DFT results

Li2CaSiO4 in I-42m | r2SCAN meta-GGA | volume 10.2 Å^3/atom [experimental value: volume = 10.33 Å³/atom (diffraction)]
YbAg3Cl6 in P-1 | r2SCAN+rVV10 | volume 24.1 Å^3/atom
Zr(O2)(SO4) in Pnma | r2SCAN meta-GGA | volume 13.9 Å^3/atom
vanadium monoselenide in P6_3/mmc | SevenNet-l3i5 (machine-learned potential) (remark: not the ground state) | volume 17.8 Å^3/atom [experimental value: volume = 16.59 Å³/atom (diffraction)]
MnPd8Bi2 in Immm | r2SCAN meta-GGA | volume 17.3 Å^3/atom
HfTiAg4Al2 in P-6m2 | DFT (PBEsol) | volume 17.4 Å^3/atom
BaSrPb6 in P3m1 | r2SCAN meta-GGA | volume 33.2 Å^3/atom
Ca2Zn7Cu5Ge4 in Fmm2 | DFT (PBEsol) | volume 15.6 Å^3/atom
Nb10SnPb in C2/m, -2.25% uniaxial strain along [100] | HSE06 hybrid DFT | volume 18.4 Å^3/atom
nickel orthotitanate in Fd-3m | r2SCAN+U | volume 10.4 Å^3/atom
BaBeUN3 in P2_1/m | r2SCAN meta-GGA | volume 15.7 Å^3/atom
Zn6S2Te3Se in P1, under 4 GPa pressure | Stillinger-Weber (force field) | volume 23.6 Å^3/atom
lanthanum(III) selenide in P-3m1 | r2SCAN+D3(BJ) | volume 29.8 Å^3/atom
Sr2CoAuN in P4/mmm | r2SCAN meta-GGA | volume 20.9 Å^3/atom
Mg3Te2Cl2 in I2_13 | DFT (PBEsol) | volume 24.6 Å^3/atom
TiCoCu in I4mm, under biaxial strain of +0.8% in the (001) plane | EAM (force field) (remark: doubtful: it relaxed to a cell whose proportions differ from the given one's by over 8%) | volume 13.5 Å^3/atom
rhombohedral zinc indium sulfide | r2SCAN+rVV10 | volume 22.7 Å^3/atom [experimental value: volume = 22.65 Å³/atom (diffraction)]
BiAsSe3 in P2_1/m | SCAN+rVV10 | volume 26.9 Å^3/atom
W3O6(BO3)2 in P1 | r2SCAN+U | volume 12.2 Å^3/atom
PtSi2 in Fm-3m | revTPSS | volume 15.9 Å^3/atom
SiGeN2O in P21 | SevenNet-0 (machine-learned potential) | volume 13.2 Å^3/atom
B20 CoSi in P213 | LAK | volume 10.9 Å^3/atom
Ca2Sn3O8 in C2/m, -2% uniaxial deformation along [010] | r2SCAN meta-GGA | volume 13.7 Å^3/atom
C26H24Cl2N8NiO10S2 in P-1 | r2SCAN+rVV10 | volume 10.2 Å^3/atom
BaFeSbO6 in P312 | DFT (PBEsol) | volume 14.5 Å^3/atom
Zn2AuSbO6 in Ibca | r2SCAN+rVV10 | volume 11.7 Å^3/atom
Ti6AgIn in P4/mmm | r2SCAN meta-GGA | volume 17.7 Å^3/atom
Hf3TiIr4 in Imm2 | r2SCAN meta-GGA | volume 16.8 Å^3/atom
La4Cu2LiZnSi4 in Imm2 | SevenNet-l3i5 (machine-learned potential) | volume 22.0 Å^3/atom
C14H14N4O6 in P-1, under 2 GPa pressure | rVV10 | volume 8.1 Å^3/atom [experimental value: C14H14N4O6 (P-1) at ambient pressure: volume = 9.58 Å³/atom (150 K, diffraction)]
beta-lead dioxide in P4_2/mnm | WC | volume 14.8 Å^3/atom [experimental value: volume = 13.88 Å³/atom (diffraction)]
Sr2TaO4 in I4/mmm, +1.5% uniaxial strain along [100] | PET-MAD-S 1.6 (machine-learned potential) | volume 14.6 Å^3/atom